DFT results

compound  symmetry  method  remark  bulk over shear modulus  longitudinal sound speed [km/s]  transverse sound speed [km/s]  mean sound speed [km/s]  Debye temperature [K]  minimum lattice thermal conductivity [W/(m K)]  measured
SrAgZnF6  C2/c, #15  r2SCAN  -  3.23  4.45  2.08  2.35  281  0.78  -
CsFe2As2  I4/mmm, #139  r2SCAN  -  1.42  3.57  2.15  2.38  244  0.52  Debye temperature 275 K (ThCr2Si2-type tetragonal, single crystal, calorimetric, specific heat)
Sm3Ru4Ge13  Pm-3n, #223  r2SCAN  metallic, and in good metals electrons carry most of the heat  1.96  4.97  2.73  3.05  343  0.83  -
Ga4As3P  P-43m, #215  r2SCAN  -  1.52  5.33  3.16  3.50  371  0.82  -
RaLu2F8  C2/m, #12  r2SCAN  -  2.22  4.42  2.34  2.62  324  0.88  -
Zn3P2S8  P-4n2, #118  r2SCAN  -  1.82  4.80  2.70  3.00  322  0.73  -
C12H32Cl2MgN4O6  P-1, #2  r2SCAN+rVV10  -  2.53  3.91  1.99  2.23  320  1.0  -
Sr2Ti6O11N2  Cm, #8  r2SCAN  -  2.27  7.37  3.89  4.34  557  1.6  -
InGaBi2  I-42d, #122  r2SCAN+rVV10  metallic, and in good metals electrons carry most of the heat  2.04  3.08  1.68  1.87  171  0.34  -
PrMg2Ni9  R-3m, #166  r2SCAN  metallic, and in good metals electrons carry most of the heat  2.11  5.59  3.01  3.36  422  1.1  -
CoIrAl2  P4/mmm, #123  r2SCAN  metallic, and in good metals electrons carry most of the heat  1.57  6.27  3.68  4.08  524  1.4  -
Ag2Zn2F7  Fd-3m, #227  r2SCAN  metallic, and in good metals electrons carry most of the heat  4.07  4.83  2.08  2.35  300  0.92  -
Sr2CoZnN  P4/mmm  r2SCAN  metallic, and in good metals electrons carry most of the heat  1.75  4.58  2.61  2.90  312  0.71  -
Ca2Zn5Si3  P4mm, #99  r2SCAN  metallic, and in good metals electrons carry most of the heat  1.48  5.60  3.34  3.69  421  1.0  -
CeIrSi  P213  r2SCAN  metallic, and in good metals electrons carry most of the heat  6.34  3.82  1.38  1.57  168  0.48  -
La2ZrN2Te2  I4/mmm, #139  r2SCAN  -  1.32  4.40  2.70  2.98  312  0.67  -
Fe(TeO3)F  P21/c, #14  r2SCAN+U  -  1.74  4.85  2.77  3.08  385  1.0  -
potassium vanadyl phosphate  P212121, #19  r2SCAN+U  -  1.84  4.91  2.76  3.07  374  0.97  -
Pd12AuIn3  P4/mmm  r2SCAN  metallic, and in good metals electrons carry most of the heat  3.91  4.31  1.88  2.13  252  0.71  -
TiV2S4  C2/m, #12  r2SCAN  -  1.67  6.33  3.65  4.05  468  1.1  -
ZrAg9  C2/m  r2SCAN  metallic, and in good metals electrons carry most of the heat  3.26  3.91  1.82  2.05  235  0.62  -
Sc2MgIn5  Pbam, #55  r2SCAN  metallic, and in good metals electrons carry most of the heat  1.62  4.32  2.51  2.79  296  0.66  -
CaFeV(P2O7)2  P1, #1  r2SCAN+U  -  1.75  6.01  3.42  3.81  488  1.3  -
MgMn2(BO3)2  R3, #146  r2SCAN+U  -  2.33  7.45  3.89  4.35  601  1.8  -
Ti2CSe  P63/mmc, #194  r2SCAN  metallic, and in good metals electrons carry most of the heat  1.38  7.66  4.65  5.14  644  1.7  -
VFeB  P-62m, #189  r2SCAN  metallic, and in good metals electrons carry most of the heat  1.33  8.52  5.22  5.76  810  2.4  -
Ca2BiAlO6  P21/c  r2SCAN  -  1.84  6.88  3.86  4.30  563  1.6  -
IrPtGa2  P4/mmm, #123  r2SCAN  metallic, and in good metals electrons carry most of the heat  4.57  4.27  1.76  1.99  243  0.73  -
lead(II) oxalate  P-1, #2  r2SCAN+rVV10  -  2.15  3.09  1.65  1.85  235  0.65  -
Ta6Mo  I4/mmm  r2SCAN  metallic, and in good metals electrons carry most of the heat  3.44  4.29  1.97  2.22  253  0.68  -
Ba2MgPd4Ge3  P-4m2, #115  r2SCAN  metallic, and in good metals electrons carry most of the heat  3.53  3.76  1.71  1.92  206  0.52  -
CuPdTeO6  C2/c  r2SCAN  -  2.40  5.48  2.83  3.17  423  1.2  -